Simulation summary

At the r²SCAN+rVV10 level, Ba<sub>2</sub>Bi<sub>3</sub> (#71) shows a vibrational entropy (50 K) of 74.0 J/(mol K), a vibrational entropy (100 K) of 147.0 J/(mol K), a vibrational entropy (200 K) of 230.0 J/(mol K), a vibrational entropy (298 K) of 279.0 J/(mol K), a vibrational entropy (600 K) of 366.0 J/(mol K) and a vibrational entropy (1000 K) of 429.5 J/(mol K).

According to DFT (r2SCAN), Sr<sub>2</sub>Au<sub>4</sub>Sn<sub>3</sub>Sb (#115) has an energy above hull of 47 meV/atom, a cohesive energy of 3.54 eV/atom, a states at Fermi level of 0.38 per eV per atom, an unenhanced Sommerfeld coefficient of 8.9 mJ/(mol K²), a density of 9.40 g/cm³ and a formation energy with spin-orbit coupling of -0.586 eV/atom.

According to r²SCAN+rVV10, C<sub>6</sub>H<sub>6</sub>CuN<sub>2</sub>O<sub>4</sub> (#15) has an isochoric heat capacity (50 K) of 44 J/(mol K), an isochoric heat capacity (100 K) of 104 J/(mol K), an isochoric heat capacity (200 K) of 167 J/(mol K), an isochoric heat capacity (298 K) of 211 J/(mol K), an isochoric heat capacity (600 K) of 315 J/(mol K) and an isochoric heat capacity (1000 K) of 384 J/(mol K).

As measured, MoB2 (hexagonal, P6/mmm) has a band gap of 0 eV (metallic, no gap). As measured, MoB2 (phase not stated) has a Sommerfeld coefficient of 3.39 mJ/(mol K²). At the r²SCAN+DMFT at 600 K with a fixed double counting, paramagnetic level, beta-MoB2 (R-3m) shows a paramagnet's gap by DMFT of 0.0 eV, a mass enhancement by DMFT of 1.09, an electronic heat capacity coefficient γ by DMFT, per formula unit of 2.2 mJ/(mol K²), a largest instantaneous local moment along one axis by DMFT of 1.72 μB and a paramagnet's largest lasting local moment along one axis by DMFT of 0.09 μB.

At the PBEsol+DMFT level, NbNiSi (Pnma) shows an electronic heat capacity coefficient γ of 5.256 mJ/(mol K²).

According to DFT (r2SCAN), Mg3NiGa3 (C2/m) has an energy above hull of 33 meV/atom, a cohesive energy of 2.84 eV/atom, a states at Fermi level of 0.33 per eV per atom, an unenhanced Sommerfeld coefficient of 5.46 mJ/(mol K²) and a density of 4.53 g/cm³.

According to PBEsol+DMFT, W<sub>2</sub>Ti<sub>2</sub>S<sub>7</sub>Se (#156) has an electronic heat capacity coefficient γ of 5.39 mJ/(mol K²).

According to DFT (r2SCAN), Y<sub>2</sub>NiPd (#31) has an energy above hull of 20 meV/atom, a cohesive energy of 4.88 eV/atom, a states at Fermi level of 0.72 per eV per atom, an unenhanced Sommerfeld coefficient of 6.84 mJ/(mol K²) and a density of 6.71 g/cm³.

In the lab, BeO (P63mc) shows a linear thermal expansion coefficient of 5.5 10⁻⁶/K (polycrystal, 293 K), a linear thermal expansion coefficient of 9.2 10⁻⁶/K (in the basal plane, 301 to 1145 K), a linear thermal expansion coefficient of 7.8 10⁻⁶/K (along c, 301 to 1022 K), a Grüneisen parameter of 1.27 and a heat capacity of 25.6 J/(mol K) (298.15 K, evaluated compilation). At the DFT (r2SCAN) level, BeO (P42/mnm) shows a lowest optical phonon at the zone centre (negative if imaginary) of 186.8 cm⁻¹, a mean linear thermal expansion coefficient at 300 K of 4.516 10⁻⁶/K, a thermal expansion coefficient across the c axis at 300 K of 5.094 10⁻⁶/K, a thermal expansion coefficient along the c axis at 300 K of 3.360 10⁻⁶/K, a mean Grüneisen parameter at 300 K of 0.926 and a heat capacity at constant pressure at 300 K of 26.16 J/(mol K).

According to DFT (r2SCAN), Ba2Rh2Ga3 (P21/c) has an energy above hull of 50 meV/atom, a cohesive energy of 3.98 eV/atom, a states at Fermi level of 0.62 per eV per atom, an unenhanced Sommerfeld coefficient of 10.29 mJ/(mol K²) and a density of 6.35 g/cm³.

According to r²SCAN+rVV10, FePd<sub>2</sub>Se<sub>6</sub> (#12) has an energy above hull of 67 meV/atom, a cohesive energy of 3.60 eV/atom, a states at Fermi level of 0.27 per eV per atom, an unenhanced Sommerfeld coefficient of 5.76 mJ/(mol K²) and a density of 6.43 g/cm³.

According to PET-OMAD-S (machine-learned potential), ReOs<sub>7</sub> (#187) has a mean linear thermal expansion coefficient at 300 K of 4.596 10⁻⁶/K, a mean Grüneisen parameter at 300 K of 1.842, a heat capacity at constant pressure at 300 K of 190.32 J/(mol K) and an entropy at 298.15 K of 254.48 J/(mol K).

According to DFT (r2SCAN), Na<sub>3</sub>Cd<sub>2</sub>SbO<sub>6</sub> (#12) has a vibrational entropy (50 K) of 18 J/(mol K), a vibrational entropy (100 K) of 70 J/(mol K), a vibrational entropy (200 K) of 180 J/(mol K), a vibrational entropy (298 K) of 271 J/(mol K), a vibrational entropy (600 K) of 460 J/(mol K) and a vibrational entropy (1000 K) of 607 J/(mol K).

At the PET-OMat, by thermodynamic integration level, Nb<sub>3</sub>NiSi<sub>3</sub> (#12) shows a melting point by a universal potential of 1752 K, a heat of fusion by a universal potential of 186.9 kJ/mol and a change of volume on melting by a universal potential of 4.3 %.

As measured, unstrained NiSe2 (Pa-3) has a Sommerfeld coefficient of 8.49 mJ/(mol K²) (by heat capacity). According to PBEsol+DMFT, nickel diselenide (NiSe2) (#164) ((0001) biaxial strain, ε<sub>∥</sub> = +2.4%, ε<sub>⊥</sub> = 0) has an electronic heat capacity coefficient γ of 3.738 mJ/(mol K²).

At the DFT (r2SCAN) level, Ag<sub>6</sub>(AsF<sub>6</sub>)F<sub>6</sub> (#148) shows a vibrational entropy (50 K) of 137 J/(mol K), a vibrational entropy (100 K) of 287 J/(mol K), a vibrational entropy (200 K) of 513 J/(mol K), a vibrational entropy (298 K) of 673 J/(mol K), a vibrational entropy (600 K) of 980 J/(mol K) and a vibrational entropy (1000 K) of 1218 J/(mol K).

At the PBEsol+DMFT level, CuCoAl<sub>2</sub> (#123) shows an electronic heat capacity coefficient γ of 7.344 mJ/(mol K²).

At the DFT (r2SCAN) level, GaCr<sub>5</sub>Se<sub>8</sub> (#216) shows an isochoric heat capacity (50 K) of 88 J/(mol K), an isochoric heat capacity (100 K) of 211 J/(mol K), an isochoric heat capacity (200 K) of 302 J/(mol K), an isochoric heat capacity (298 K) of 326 J/(mol K), an isochoric heat capacity (600 K) of 343 J/(mol K) and an isochoric heat capacity (1000 K) of 347 J/(mol K).

According to DFT (r2SCAN), NiRh<sub>5</sub>S<sub>8</sub> (#216) has an energy above hull of 37 meV/atom, a cohesive energy of 4.53 eV/atom, a states at Fermi level of 0.66 per eV per atom, an unenhanced Sommerfeld coefficient of 21.8 mJ/(mol K²) and a density of 5.96 g/cm³.

At the DFT (r2SCAN) level, Tb3SbO7 (Cmcm) shows an isochoric heat capacity (50 K) of 41 J/(mol K), an isochoric heat capacity (100 K) of 97 J/(mol K), an isochoric heat capacity (200 K) of 175 J/(mol K), an isochoric heat capacity (298 K) of 216 J/(mol K), an isochoric heat capacity (600 K) of 256 J/(mol K) and an isochoric heat capacity (1000 K) of 267 J/(mol K).

At the DFT (r2SCAN) level, InGa<sub>2</sub>N<sub>3</sub> (#9) shows an isochoric heat capacity (50 K) of 16.2 J/(mol K), an isochoric heat capacity (100 K) of 44.4 J/(mol K), an isochoric heat capacity (200 K) of 84.0 J/(mol K), an isochoric heat capacity (298 K) of 109.2 J/(mol K), an isochoric heat capacity (600 K) of 136.8 J/(mol K) and an isochoric heat capacity (1000 K) of 144.6 J/(mol K).

At the PBEsol+DMFT level, Ti<sub>6</sub>CrSb<sub>2</sub> (#38) (uniaxial [001] strain of -2%) shows an electronic heat capacity coefficient γ of 25.092 mJ/(mol K²).

According to DFT (r2SCAN), MgNi<sub>4</sub>Zn (#216) has an energy above hull of 80 meV/atom, a cohesive energy of 3.72 eV/atom, a states at Fermi level of 0.90 per eV per atom, an unenhanced Sommerfeld coefficient of 12.66 mJ/(mol K²) and a density of 7.35 g/cm³.

According to DFT (r2SCAN), Dy<sub>2</sub>BiO<sub>2</sub> (#139) (remark: 4f levels left out) has an energy above hull of 0.0 meV/atom, a states at Fermi level of 0.12 per eV per atom, an unenhanced Sommerfeld coefficient of 1.35 mJ/(mol K²), a density of 9.39 g/cm³ and a formation energy with spin-orbit coupling of -2.975 eV/atom.

According to DFT (r2SCAN), CaLaAgSi<sub>3</sub> (#69) has an energy above hull of 37 meV/atom, a cohesive energy of 4.41 eV/atom, a states at Fermi level of 0.48 per eV per atom, an unenhanced Sommerfeld coefficient of 6.72 mJ/(mol K²) and a density of 4.63 g/cm³.

Experiment gives Mg3Al2Si3O12 (Ia-3d) a standard entropy of 266.36 J/(mol K) (pyrope, 298.15 K). According to DFT (r2SCAN), Mg3Al2Si3O12 (Ia-3d) has a vibrational entropy (50 K) of 8 J/(mol K), a vibrational entropy (100 K) of 44 J/(mol K), a vibrational entropy (200 K) of 156 J/(mol K), a vibrational entropy (298 K) of 268 J/(mol K), a vibrational entropy (600 K) of 540 J/(mol K) and a vibrational entropy (1000 K) of 774 J/(mol K).

According to DFT (r2SCAN), CrFeIr<sub>6</sub> (#187) has an energy above hull of 43 meV/atom, a cohesive energy of 6.50 eV/atom, a states at Fermi level of 0.81 per eV per atom, an unenhanced Sommerfeld coefficient of 15.28 mJ/(mol K²), a density of 19.08 g/cm³ and a formation energy with spin-orbit coupling of -0.141 eV/atom.

According to DFT (r2SCAN), La<sub>4</sub>Pd<sub>7</sub>Au (#2) has an energy above hull of 83 meV/atom, a cohesive energy of 4.77 eV/atom, a states at Fermi level of 0.44 per eV per atom, an unenhanced Sommerfeld coefficient of 12.6 mJ/(mol K²), a density of 9.55 g/cm³ and a formation energy with spin-orbit coupling of -0.786 eV/atom.

When HfB2 (P6/mmm) is measured, the Sommerfeld coefficient is 0.999 mJ/(mol K²). At the r²SCAN with the coupling to phonons level, AlB2-type hafnium diboride (#191) shows a Sommerfeld coefficient γ in r2SCAN of 0.68 mJ/(mol K²).

At the DFT (r2SCAN) level, NaMg<sub>3</sub>Al<sub>6</sub>Si<sub>6</sub>O<sub>18</sub>(BO<sub>3</sub>)<sub>3</sub>(OH)<sub>4</sub> (#160) shows an isochoric heat capacity (50 K) of 49 J/(mol K), an isochoric heat capacity (100 K) of 216 J/(mol K), an isochoric heat capacity (200 K) of 572 J/(mol K), an isochoric heat capacity (298 K) of 805 J/(mol K), an isochoric heat capacity (600 K) of 1118 J/(mol K) and an isochoric heat capacity (1000 K) of 1237 J/(mol K).

According to PBEsol+DMFT, the (110) surface of La2Fe2P2N (C2/m) (6.9 Å film) has an electronic heat capacity coefficient γ of 23.415 mJ/(mol K²).

According to DFT (r2SCAN), Pd-doped Cu<sub>10</sub>Sb<sub>3</sub> (Pd on 8/20 Cu sites) has a volume change on forming from the elements of -12.4 %, a heat of formation of -0.166 eV/atom and an energy above competing phases of 0.073 eV/atom.